Computed values

monoclinic CdPbSrO2Br2 [Cm] / HSEsol (remark: without LO-TO splitting) / top optical phonon: 528 cm-1
SrHfO3 [R-3c] / DFT (r2SCAN) (remark: has imaginary modes; without LO-TO splitting) / top optical phonon: 825 cm-1
tetragonal Ti-Ir-Rh-In compound TiIrRhIn [I-4m2], +1% biaxial strain in the (001) plane, other dimensions held / DFT (r2SCAN) (remark: without LO-TO splitting) / top optical phonon: 230 cm-1
tetragonal oxovanadium(V) phosphate (VO(PO4)) [P4/n] / r2SCAN+rVV10 (remark: without LO-TO splitting) / top optical phonon: 1129 cm-1
hexagonal argentous fluoride (AgF) [P6_3/mmc], +2.4% biaxial strain in the (0001) plane / DFT (r2SCAN) (remark: without LO-TO splitting) / top optical phonon: 332 cm-1
orthorhombic Sr-Ca-Rh-Sn compound SrCaRh4Sn4 [Cmmm], +3% uniaxial strain along [001], other dimensions held / PET-OMAD-S (machine-learned potential) (remark: without LO-TO splitting) / top optical phonon: 223 cm-1
monoclinic sodium cobalt fluoride (Na5Co3F14) [P2_1/c] / r2SCAN+U (remark: has imaginary modes; without LO-TO splitting) / top optical phonon: 614 cm-1
In7P6Sb [R3m] / DFT (PBEsol) (remark: without LO-TO splitting) / top optical phonon: 322 cm-1
TiS [P-6m2], +1.5% shear strain between [1-100] and [0001] / hybrid DFT (HSE06) (remark: without LO-TO splitting) / top optical phonon: 399 cm-1
monoclinic lanthanum osmium oxide (La3Os2O10) [C2/m] / DFT (r2SCAN) (remark: without LO-TO splitting) / top optical phonon: 759 cm-1
TaAg2In [F-43m] / DFT (PBEsol) (remark: without LO-TO splitting) / top optical phonon: 158 cm-1
Sn4SSe3 [R-3m], on the lattice of Pb4SSe3 / PET-OMat-S (machine-learned potential) (remark: without LO-TO splitting) / top optical phonon: 176 cm-1
orthorhombic Ca4SSe3 [Cmmm], -3.6% biaxial strain in the (001) plane / DFT (PBEsol) (remark: without LO-TO splitting) / top optical phonon: 281 cm-1
cubic Ti-V-W compound TiVW2 [F-43m] / HSEsol (remark: without LO-TO splitting) / top optical phonon: 287 cm-1
monoclinic titanium tantalum germanide (Ti2TaGe3) [P2/m] / DFT (PBEsol) (remark: without LO-TO splitting) / top optical phonon: 269 cm-1
tetragonal Ba-Sr-Ca-Mg compound Ba2SrCa7Mg2 [I4mm] / DFT (r2SCAN) (remark: without LO-TO splitting) / top optical phonon: 191 cm-1
monoclinic calcium hafnium tin nitride (Ca2HfSnN4) [P2/m] / DFT (r2SCAN) (remark: without LO-TO splitting) / top optical phonon: 632 cm-1
Sr2MnWO6 [C2/m] / r2SCAN+U (remark: has imaginary modes; without LO-TO splitting) / top optical phonon: 822 cm-1; vs lab value: Sr2MnWO6 (P21/c): highest zone-centre phonon 830 cm⁻¹ (powder, Raman)
Ca5NbO6 [C2/m], +2.4% uniaxial strain along [100] / DFT (r2SCAN) (remark: without LO-TO splitting) / top optical phonon: 431 cm-1
InBSb2 [P-4m2], -2% uniaxial strain along [100] / PET-OMat-S (machine-learned potential) (remark: without LO-TO splitting) / top optical phonon: 493 cm-1
monoclinic strontium calcium rhodium oxide (Sr2CaRhO6) [P2_1/c] / DFT (r2SCAN) (remark: without LO-TO splitting) / top optical phonon: 707 cm-1
tetrabromomethane phase II, at 8 GPa / rev-vdW-DF2 (remark: without LO-TO splitting) / top optical phonon: 638 cm-1
tetragonal Ti-Au compound Ti3Au [P4/mmm] / MACE-MPA-0 (machine-learned potential) (remark: without LO-TO splitting) / top optical phonon: 257 cm-1
ZrNbN2 [P4/mmm], +1.12% shear strain between [110] and [001] / optB88-vdW (remark: without LO-TO splitting) / top optical phonon: 500 cm-1